Calculated properties

With LDA against the same mixture relaxed again, we obtain for TaRu4Al3 (Im-3m) (compare: mixture) a LDA energy relative to the mixture of competing phases of 19 meV per atom.
Calculations on Ti4Ta4C5N3 (R-3m) with r²SCAN yield a theoretical energy band gap of 0.00 eV.
With a learned potential, quasi-harmonic to first order, on a structure that the potential relaxed and DFT didn't, we obtain for Ba2MgWO6 (Fm-3m) a mean linear thermal expansivity at 300 K calculated with a machine-learned force field (MLFF) of 9.9 10⁻⁶/K, an average linear CTE (300–1000 K, MLIP) of 11.2 10⁻⁶/K, a thermodynamic Grüneisen parameter at 300 K computed with a machine-learned interatomic potential of 1.64, a MLIP-predicted isochoric thermal pressure coefficient at 300 K of 4.09 MPa/K, a linear thermal expansion coefficient along the a axis at 300 K from a machine-learning potential of 9.9 10⁻⁶/K and an αb (300 K, MLIP) of 9.9 10⁻⁶/K. Experiment gives Ba2MgWO6 (Fm-3m) a linear thermal expansion coefficient of 11.9 10⁻⁶/K (298 to 1473 K, high-temperature X-ray diffraction).
Calculations on PbSnTe2 (R-3m) with HSE06 yield a high-frequency relative permittivity of 30.0, a refraction index of 5.48, a linear birefringence of 0.012, a normal-incidence reflectance below the band gap of 0.478 and an electronic polarizability αe of 28.5 Å³ per formula unit. Experimentally, Pb0.50Sn0.50Te (alloy, NaCl type, Fm-3m) has an electronic permittivity of 39.3 (4.5e+20 carriers per cm³, 300 K, p-type, Drude fit, infrared reflectivity).
Calculations on YRhP (P213) with r²SCAN yield a σ_abs/V for a small spherical nanoparticle in water at λ = 400–700 nm of 15 μm²/μm³ and a σ_abs/V for a small spherical nanoparticle in water at λ = 700–1350 nm of 5.0 μm²/μm³.
With r²SCAN, we obtain for YbGa2 (P6_3/mmc) a shear modulus G of 51 GPa and a Young modulus of 120 GPa.
Calculations on Sr4RhNbO8 (Cmmm) with r²SCAN yield a Fröhlich α (electrons) of 1.80, an electron-polaron binding energy Eb of 108 meV, a Fröhlich coupling constant α for holes of 3.70, a h⁺ polaron binding energy of 227 meV and an average LO phonon energy of 57 meV.
With r²SCAN, we obtain for Ba3RhPd (P2_1/m) a shortest Rh–Rh distance of 2.49 Å, a nearest-neighbour Ba–Rh distance of 3.07 Å and a nearest-neighbour Ba–Pd distance of 3.28 Å.